{"formula": "T2-MgAl2C2", "sg": "P-3m1", "case": "(10-11) surface, ending in Al over C, from the bulk band edges", "xc": "r2SCAN meta-GGA", "surface electron affinity [eV]": 1.54}
{"formula": "tetragonal Cs2HfIBr5", "sg": "I4mm", "xc": "r2SCAN meta-GGA", "r2SCAN band gap before spin-orbit correction [eV]": 3.04}
{"formula": "monoclinic Ti3VMo", "sg": "C2/m", "case": "(001) face", "xc": "r2SCAN meta-GGA", "surface energy σ [J/m²]": 2.19}
{"formula": "monoclinic C3H3NO2S2", "sg": "P21/c", "xc": "r2SCAN+rVV10", "V_zz at the N nucleus [×10²¹ V/m²]": 2.16, "EFG asymmetry parameter η at the N site": 0.94, "absolute value of the nuclear quadrupole coupling constant of nitrogen [MHz]": 1.07, "highest N NQR frequency [MHz]": 1.05}
{"formula": "cubic Nb6FeRh", "sg": "Pm-3", "case": "(210) face", "xc": "r2SCAN meta-GGA", "surface energy σ [J/m²]": 2.63}
{"formula": "ZrNi6Al", "sg": "P4/mmm", "xc": "r2SCAN meta-GGA", "elastic stiffness C11 [GPa]": 279, "elastic stiffness C12 [GPa]": 139, "elastic stiffness C13 [GPa]": 164, "elastic stiffness C33 [GPa]": 258, "elastic stiffness C44 [GPa]": 127, "elastic stiffness C66 [GPa]": 107}
{"formula": "orthorhombic NbAl2", "sg": "Pmmn", "xc": "HISS", "volume per atom [Å³/atom]": 16.8}
{"formula": "glassy Ge50S50", "xc": "r2SCAN+rVV10", "remark": "a learned potential made the glass; its conductivities tend to be high", "glass-limit thermal conductivity at 300 K from Cahill's formula [W/m-K]": 0.48, "Cahill-Pohl minimum thermal conductivity at high temperature [W/m-K]": 0.50, "compressional wave velocity [km/s]": 3.47, "transverse elastic wave velocity [km/s]": 1.95}
{"formula": "orthorhombic BaMg5Ag2", "sg": "Immm", "xc": "r2SCAN meta-GGA", "ratio of absorption cross-section to particle volume for a small sphere suspended in water at wavelengths of 400 to 700 nm [μm²/μm³]": 23, "ratio of absorption cross-section to particle volume for a small sphere suspended in water at wavelengths of 700 to 1350 nm [μm²/μm³]": 3.6}
{"formula": "chalcopyrite silver gallium selenide", "sg": "I-42d", "xc": "r2SCAN+rVV10 and r2SCAN", "wavenumber of the most intense infrared band [1/cm]": 242, "intensity of the strongest IR band [km/mol]": 354, "summed IR intensity ΣI_IR [km/mol]": 657, "wavenumber of the highest-lying longitudinal polar phonon [1/cm]": 268}
{"formula": "α-BP3N6", "xc": "r2SCAN meta-GGA", "B 2p orbital occupancy per atom": 1.4, "centre of gravity of the occupied B 2p states with respect to the top of the valence band [eV]": -6.49, "P 3p orbital occupancy per atom": 1.5, "centre of gravity of the occupied P 3p states with respect to the top of the valence band [eV]": -6.95, "N 2p orbital occupancy per atom": 4.3, "centre of gravity of the occupied N 2p states with respect to the top of the valence band [eV]": -4.30}
{"formula": "tetragonal Cu5ZnAl2", "sg": "I41/amd", "xc": "r2SCAN meta-GGA", "V_zz at the Al nucleus [×10²¹ V/m²]": -0.28, "EFG asymmetry parameter η at the Al site": 0.54, "absolute value of the nuclear quadrupole coupling constant of aluminum [MHz]": 0.989, "highest Al NQR frequency [MHz]": 0.282}
{"formula": "trigonal VWSi2C4", "sg": "P3m1", "xc": "PBEsol+DMFT", "highest long-lived on-site d-electron moment in the paramagnetic (PM) phase [μB]": 0.076, "max. d-shell μ_inst [μB]": 1.675, "mass enhancement m*/m": 1.051}
{"formula": "monoclinic CsCl4", "sg": "P21/c", "xc": "r2SCAN+rVV10", "mean net atomic charge of Cs from Bader analysis [e]": 0.88, "mean net atomic charge of Cl from Bader analysis [e]": -0.22}
{"formula": "orthorhombic FeCoP", "sg": "Pnma", "case": "(100) face, Fe termination above Co", "xc": "r2SCAN meta-GGA", "local magnetic moment of the topmost Fe atoms [μB]": 2.27}
{"formula": "gray selenium", "case": "+1.12% [0001]/[1-100] shear strain", "xc": "r2SCAN-L", "theoretical lowest direct band-gap energy E_dir [eV]": 1.180, "expt.": "unstrained Se (P3221): smallest direct gap = 1.95 eV (at an unstated temperature)"}
{"formula": "tetragonal Hg5S4Te", "sg": "I-4m2", "case": "using the Cd5S4Te cell parameters", "xc": "r2SCAN meta-GGA", "remark": "without LO-TO splitting", "maximum zone-center phonon frequency (no LO-TO splitting) [1/cm]": 265}
{"formula": "glassy SnO2–In2O3–ZnO (64.2 mol% SnO2, 23.5 mol% In2O3, 12.3 mol% ZnO)", "xc": "r2SCAN+rVV10", "remark": "a learned potential made the glass", "average BEC of In [e]": 3.35, "average BEC of O [e]": -2.11, "average BEC of Sn [e]": 4.05, "average BEC of Zn [e]": 2.20}
{"formula": "hexagonal TaV5", "sg": "P63/mmc", "xc": "r2SCAN meta-GGA", "theoretical band gap with SOC [eV]": 0.00}
{"formula": "rhombohedral MgZnSn2O6", "sg": "R3", "xc": "r2SCAN meta-GGA", "direction-averaged hole mass m_h (harmonic mean) [m_0]": 2.074}
{"formula": "Hf3Zr3CuSb2", "sg": "P-62m", "xc": "r2SCAN meta-GGA", "Sb 5s orbital occupancy per atom": 1.4, "normalized first moment of the occupied Sb 5s projected density of states about E_F [eV]": -10.31, "Sb 5p orbital occupancy per atom": 3.6, "normalized first moment of the occupied Sb 5p projected density of states about E_F [eV]": -3.67}
{"formula": "rhombohedral bismuth orthoborate", "sg": "R-3c", "xc": "r2SCAN meta-GGA", "volume per atom [Å³/atom]": 13.0, "expt.": "BiBO3 (P21/c): volume = 13.07 Å³/atom (diffraction)"}
{"formula": "HfSn2S6", "case": "sheet", "xc": "r2SCAN+rVV10", "remark": "doubtful: it includes the strain energy of another functional's geometry", "enthalpy of formation [eV atom⁻¹]": -0.91}
{"formula": "orthorhombic CsPt2Ge2", "sg": "Fmmm", "xc": "r2SCAN meta-GGA", "volume per atom [Å³/atom]": 26.4}
{"formula": "triclinic (C2H6OS)(CH2Cl2)", "sg": "P-1", "xc": "r2SCAN+rVV10", "Pugh's ductility index (B/G)": 1.89, "speed of sound (longitudinal) [km/s]": 3.29, "speed of sound (transverse waves) [km/s]": 1.83, "average speed of sound [km/s]": 2.04, "T_D [K]": 270, "minimal lattice thermal conductivity (k_min) [W/m-K]": 0.76}
{"formula": "SrNi2Zn3", "sg": "P6/mmm", "case": "Mn substituting for Ni, 1 in 12", "xc": "r2SCAN meta-GGA", "mean density of states in a window of roughly ±0.4 eV centred on E_F [states/eV per atom]": 0.501, "spin polarization near E_F [%]": -6.02, "M_tot per cell [μB]": 3.29, "maximum local spin moment [μB]": 3.906}
{"formula": "LiBa3Os2O9", "sg": "P63/mmc", "xc": "r2SCAN meta-GGA", "logarithmic derivative of the magnetic moment with respect to volume": 0.05, "hydrostatic bulk modulus [GPa]": 93.7}
{"formula": "Ta2Se3", "sg": "P21/m", "case": "+1.5% biaxial strain in the (100) plane, other dimensions held", "xc": "DFT (PBEsol)", "mean density of states in a window of roughly ±0.2 eV centred on E_F [states/eV per atom]": 0.420, "ΔE vs. the undeformed cell [meV per atom]": 6.035, "avg. in-plane stress (+ = tension) [GPa]": 3.135}
{"formula": "MgMoF6", "sg": "P-31c", "case": "In substituting for Mo, 1 in 6", "xc": "r2SCAN+rVV10", "theoretical maximum gap around the Fermi energy [eV]": 0.720, "theoretical gap between the highest occupied and lowest unoccupied levels [eV]": 0.000}
{"formula": "SiNF", "sg": "Pca21", "xc": "HSE06 hybrid DFT", "theoretical electronic band gap [eV]": 7.22}
{"formula": "cubic AgMnO3", "sg": "Im-3", "xc": "HSE06 hybrid DFT", "theoretical single-spin-channel band gap [eV]": 1.36}
{"formula": "rhombohedral strontium titanate", "sg": "R-3c", "xc": "r2SCAN meta-GGA", "energy above the hull (EAH) [meV per atom]": 0.0, "cohesive energy E_c [eV atom⁻¹]": 6.45, "ρ_calc [g/cm3]": 5.11, "expt.": "SrTiO3 (Pm-3m): density = 5.13 g/cm³ (synthetic)"}